Simulation summary

| compound | symmetry | theory | remark | theoretical band gap [eV] | lab value |
|---|---|---|---|---|---|
| monoclinic Ni$_5$Ge$_3$ | No. 15 | DFT (PBEsol) | - | 0.00 | - |
| monoclinic NiW$_2$O$_7$ | No. 9 | r2SCAN+U+rVV10 | - | 2.67 | - |
| FeSi-type RuGe | - | hybrid DFT (HSE06) | - | 0.63 | band gap = 0.15 eV (B20 cubic, ceramic, electrical resistivity) |
| Dy2Ti2O7 | Fd-3m | hybrid DFT (HSE06) | 4f levels left out | 4.49 | - |